DFT results

crystal & space group & system & lab value & method & remark & result \\
\hline
Sc₆SeTe & Amm2 & under biaxial strain of +3% in the (001) plane, other dimensions fixed & - & LDA & doubtful: the average over energy may be far from the value at the Fermi level itself, and can even change the other way & density of states within about 0.2 eV of the Fermi level 1.294 states/eV per atom \\
CoNi2Pd & P4/mmm & - & - & MACE-MPA-0 (machine-learned potential) & - & volume 12.2 Å³/atom \\
GeRuY & Pnma & 99Ru Mössbauer resonance & - & r²SCAN & - & isomer shift against Ru metal (Ru) -0.37 mm/s; quadrupole coupling (Ru) 0.46 mm/s; field gradient Vzz (Ru) 5.91 ×10²¹ V/m²; field gradient's asymmetry (Ru) 0.20 \\
CdS(110) [F4̄3m]/ZnTe(110) [F4̄3m] heterointerface & - & - & - & HSE06 & - & valence offset (film less substrate) -1.34 eV \\
SrSeO₃ (strontium selenite) & P2₁/m & chlorine dopant on an oxygen site (ClO), 2e Wyckoff site, (x, y, z) = (0.83, 0.25, 0.89) & - & r²SCAN with HSE06 band edges & - & emission width at 300 K (hole capture at charge 0) 0.78 eV \\
LaMg₂Ni₂ & I4/mmm & - & - & r²SCAN & - & bulk modulus 67 GPa \\
Pb2RuCl8 & C2/m & - & - & r²SCAN+rVV10 & - & energy above hull 43 meV/atom; cohesive energy 3.24 eV/atom; density 4.44 g/cm³; formation energy with spin-orbit coupling -1.058 eV/atom \\
TiIrGe & P-6m2 & (11-20) surface, 8.5 Å film & bulk TiIrGe (Pnma): band gap 0 eV (a metal, no gap) & HSEsol & - & calculated band gap 0.00 eV \\
Ba₃Cl₂Ge & Immm & - & - & r²SCAN+rVV10 & - & mean Bader charge (Ba) 1.30 e; mean Bader charge (Ge) -2.09 e; mean Bader charge (Cl) -0.91 e \\
HgMgSe₂ & Pmn2₁ & - & - & r²SCAN+rVV10 & - & gap slope with pressure 47.1 meV/GPa; calculated gap slope with log volume -2.41 eV; calculated least direct gap slope with log volume -2.49 eV; hydrostatic bulk modulus 51.1 GPa \\
Ba₃NbS₉SrTa & P3m1 & - & - & HSE06 & - & formation energy -1.69 eV/atom \\
CaLa₂RuY & P4/mmm & - & - & r²SCAN & - & electrons outside the atoms per formula unit 0.16 \\
Li₃AlN₂ (lithium aluminum nitride) & Ia3̄ & nitrogen antisite on the aluminum site (NAl), in the growth limit that most favours this defect & - & r²SCAN with HSE06 band edges & - & formation energy with Fermi level at valence band top (charge -4) 17.98 eV \\
La2NiPt6B & R-3m & - & - & r²SCAN & - & field gradient Vzz (La) 2.90 ×10²¹ V/m²; field gradient's asymmetry (La) 0.00; quadrupole coupling size (La) 14.4 MHz; highest NQR line (La) 3.09 MHz; field gradient Vzz (Ni) -3.31 ×10²¹ V/m²; field gradient's asymmetry (Ni) 0.00 \\
Sn4As3 & R-3m & - & - & r²SCAN & - & logarithmic mean energy of the phonons that couple in r2SCAN 11.5 meV; London penetration depth without defects in r2SCAN 48 nm; coherence length without defects in r2SCAN 1252 nm; product of λ and the phonons' mean square energy in r2SCAN 90 meV² \\
In₂NiY & Cmcm & - & - & r²SCAN & - & mean linear thermal expansion (100 K) 10.4 ppm/K; mean linear thermal expansion (200 K) 12.9 ppm/K; mean linear thermal expansion (300 K) 13.5 ppm/K; mean linear thermal expansion (400 K) 13.7 ppm/K; mean linear thermal expansion (500 K) 13.8 ppm/K; mean linear thermal expansion (700 K) 13.9 ppm/K \\
NiSc₆Si₂ & P6̄2m & - & - & r²SCAN & - & mean Bader basin volume (Sc) 13.4 Å³; mean Bader basin volume (Ni) 32.1 Å³; mean Bader basin volume (Si) 33.0 Å³ \\
AsBa₆Br₃N₂ & C2/m & - & - & r²SCAN+rVV10 & - & distance to the next valence band 0.02 eV \\
amorphous Al54Si46 oxide & - & - & - & r²SCAN+rVV10 & a learned potential made the glass & harmonic heat capacity (500 K) 0.993 J/(g K); harmonic heat capacity (600 K) 1.05 J/(g K) \\
Ba₂O₆SnTi & Fm3̄m & - & - & optB88-vdW & - & bulk modulus 147 GPa \\
N₂SrZn₂ & C2/m & - & - & r²SCAN & - & bulk modulus 118 GPa \\
SnO₂(110) [P4₂/mnm] covered by Au(100) [Fm3̄m] & - & - & - & r²SCAN+rVV10 & - & shortest distance across 2.19 Å; interface dipole -1.05 eV \\
In₅Lu₃ & Cmmm & - & - & r²SCAN & - & density of states within about 0.2 eV of the Fermi level 0.442 states/eV per atom; shear modulus (Hill average) 34.01 GPa; Young's modulus (Hill average) 86.79 GPa; Poisson's ratio (Hill average) 0.276; longitudinal speed of sound in a polycrystal 3.417 km/s; transverse speed of sound in a polycrystal 1.901 km/s \\
AlBaGaTe₄ & P4/nbm & gallium vacancy (VGa), in the growth limit that most favours this defect & - & r²SCAN+rVV10 with HSE06 band edges & further charges may be stable & formation energy with Fermi level in mid gap 2.05 eV \\
AlGa₃N₂P₂ & Cm & -0.75% [010] uniaxial strain & - & r²SCAN & - & lowest optical phonon at the zone centre (negative if imaginary) 87.26 cm⁻¹ \\
Fe₂Ni₃Pt₂ & I4/mmm & - & - & BEEF-vdW & - & magnetic moment 1.13 μB/atom \\
Ag₂Al₃LiTe₆ & P31m & - & - & PBEsol & - & shear modulus (Hill average) 16.63 GPa; Young's modulus (Hill average) 44.92 GPa; highest zone-centre vibration of the computed cell 339.4 cm⁻¹; energy of mixing from AgAlTe2 and LiAlTe2 in the P3m1 structure -2.803 meV/atom; Poisson's ratio (Hill average) 0.351; longitudinal speed of sound in a polycrystal 3.576 km/s \\
Sr4Pd5P5 & Cmcm & - & - & PBEsol & - & resistivity rise at 300 K 0.37 % per K; resistivity at 77 K 5.9 μΩ cm; resistivity of 8nm wire along best of three axes at 300 K 32 μΩ cm; current weighted mean free path at 300 K 6.8 nm; Drude lifetime at 300 K 12 fs; electronic thermal conductivity by Wiedemann Franz at 300 K 18 W/(m K) \\
BaMo0.25Sn0.75O3 & Pm-3m & random alloy & - & HSE06 & - & calculated band gap 1.27 eV \\
O₂SnV & R3̄m & (112̄0) surface, 4.6 Å thick layer & - & PBEsol & - & density of states within about 0.2 eV of the Fermi level 0.468 states/eV per atom; spin polarisation near the Fermi level 90.85 %; largest spin moment on one atom 1.590 μB \\
K5Na3Mo4O16 & P1 & interstitial O, in the growth that favours it most & - & r²SCAN with HSE06 band edges & - & formation energy with Fermi level at valence band top (charge +1) 0.66 eV; formation energy with Fermi level at valence band top (charge 0) 1.94 eV; formation energy with Fermi level at valence band top (charge -1) 5.39 eV; formation energy with Fermi level at valence band top (charge -2) 9.25 eV \\
C₄LaY & Cmmm & - & - & TPSS & - & density of states within about 0.4 eV of the Fermi level 0.309 states/eV per atom \\